Computed values

At the PET-OMAD-S (machine-learned potential) level, NiAs-type PtSn (at 6 GPa) shows a S(298.15 K) of 79.12 J/(mol K).
According to PBEsol, γ-MoC [P-6m2] (at 5 GPa) has a S(298.15 K) of 25.64 J/(mol K). As measured, MoC (phase not stated) at ambient pressure has a standard entropy of 34.309 J/(mol K) (298 K).
At the PET-OMAD-S (machine-learned potential) level, PbSnS2 [R-3m] shows a S(298.15 K) of 177.88 J/(mol K).
According to PBEsol, CaCd<sub>2</sub>Sb<sub>2</sub> [P-3m1] has a S(298.15 K) of 226.10 J/(mol K).
According to PET-OMAD-S (machine-learned potential), lithium tantalate (LiTaO3) [P6<sub>3</sub>22] has a S(298.15 K) of 84.25 J/(mol K). Experiment gives LiTaO3 (hexagonal, R3c) a standard entropy of 90 J/(mol K) (298 K).
According to PBEsol, hexagonal tantalum diboride (TaB2) (at 3 GPa) has a S(298.15 K) of 46.77 J/(mol K). In the lab, TaB2 (P6/mmm) at ambient pressure shows a standard entropy of 44.4 J/(mol K) (298 K).
At the PBEsol level, RbInTe<sub>2</sub> [I4/mcm] shows a S(298.15 K) of 199.08 J/(mol K).
At the PET-OMAD-S (machine-learned potential) level, hexagonal lithium antimonide (Li3Sb) shows a S(298.15 K) of 110.12 J/(mol K).
At the PBEsol level, ZrSiC<sub>2</sub> [P3m1] shows a S(298.15 K) of 63.12 J/(mol K).
At the PET-OMAD-S (machine-learned potential) level, Pb<sub>2</sub>SnS<sub>3</sub> [P-3m1] shows a S(298.15 K) of 272.82 J/(mol K).
According to PBEsol, beryllium (Be) [P6<sub>3</sub>/mmc] (at 6 GPa) has a S(298.15 K) of 8.003 J/(mol K). Measurements on Be (P63/mmc) at ambient pressure find a standard entropy of 9.5 J/(mol K) (298.15 K, evaluated compilation).
At the PET-OMAD-S (machine-learned potential) level, hexagonal vanadium diboride (VB2) shows a S(298.15 K) of 31.83 J/(mol K). Experiment gives it a standard entropy of 7.2 cal/(mol K) (298 K).
At the PET-OMAD-S (machine-learned potential) level, ordered Al<sub>0.5</sub>Ga<sub>0.5</sub>N [R-3m] shows a S(298.15 K) of 29.70 J/(mol K).
At the PBEsol level, hexagonal lithium phosphide (Li3P) shows a S(298.15 K) of 80.28 J/(mol K).
According to PBEsol, sodium yttrium sulfide (NaYS2) [R-3m] has a S(298.15 K) of 121.16 J/(mol K).
According to PET-OMAD-S (machine-learned potential), ordered Zr<sub>0.5</sub>Ti<sub>0.5</sub>N [R-3m] has a S(298.15 K) of 35.88 J/(mol K).
According to PET-OMAD-S (machine-learned potential), K<sub>2</sub>HgO<sub>2</sub> [I4/mmm] has a S(298.15 K) of 176.05 J/(mol K).
According to PET-OMAD-S (machine-learned potential), TaTiC<sub>2</sub> [R-3m] has a S(298.15 K) of 67.28 J/(mol K).
According to PET-OMAD-S (machine-learned potential), calcium cyanamide (CaCN2) [R-3m] has a S(298.15 K) of 73.40 J/(mol K). In the lab, CaCN2 (R-3m) shows a standard entropy of 81.6 J/(mol K) (F5_1, 298 K).
According to PBEsol, hexagonal sodium antimonide (Na3Sb) has a S(298.15 K) of 170.92 J/(mol K). Measurements on it find a standard entropy of 176.2 J/(mol K) (298 K).
According to PET-OMAD-S (machine-learned potential), TiNbC2 [P4/mmm] has a S(298.15 K) of 61.32 J/(mol K).
At the PBEsol level, AlB2-type zirconium diboride (ZrB2) (at 5 GPa) shows a S(298.15 K) of 34.08 J/(mol K). Measurements on ZrB2 (P6/mmm) at ambient pressure find a standard entropy of 35.9 J/(mol K) (298 K).
According to PET-OMAD-S (machine-learned potential), KYO2 [R-3m] has a S(298.15 K) of 97.04 J/(mol K).
At the PBEsol level, InGaP2 [P3m1] shows a S(298.15 K) of 119.08 J/(mol K).
At the PET-OMAD-S (machine-learned potential) level, WC-type NbN [P-6m2] shows a S(298.15 K) of 30.92 J/(mol K). Experimentally, NbN (phase not stated) has a standard entropy of 34.5 J/(mol K) (298 K).
According to PET-OMAD-S (machine-learned potential), 6H-silicon carbide (SiC) has a S(298.15 K) of 17.512 J/(mol K). Experimentally, SiC (P63mc) has a standard entropy of 16.5 J/(mol K) (6-layer polytype, 298.15 K, evaluated compilation).
According to PET-OMAD-S (machine-learned potential), ordered Mg<sub>0.5</sub>Cd<sub>0.5</sub>Se [R-3m] has a S(298.15 K) of 80.16 J/(mol K).
According to PET-OMAD-S (machine-learned potential), Ga<sub>3</sub>Ni<sub>2</sub> [P-3m1] has a S(298.15 K) of 164.00 J/(mol K).
According to PET-OMAD-S (machine-learned potential), wurtzite BeO [P63mc] (at 3 GPa) has a S(298.15 K) of 14.516 J/(mol K). As measured, BeO (hexagonal, P63mc) at ambient pressure has a standard entropy of 14 J/(mol K).
At the PBEsol level, hcp magnesium (Mg) [P6<sub>3</sub>/mmc] shows a S(298.15 K) of 31.47 J/(mol K). In experiments on it, the standard entropy is 32.67 J/(mol K) (298.15 K).
At the PET-OMAD-S (machine-learned potential) level, WSi [P-6m2] shows a S(298.15 K) of 51.86 J/(mol K).
At the PBEsol level, Ta<sub>2</sub>VN<sub>3</sub> [P-6m2] shows a S(298.15 K) of 91.32 J/(mol K).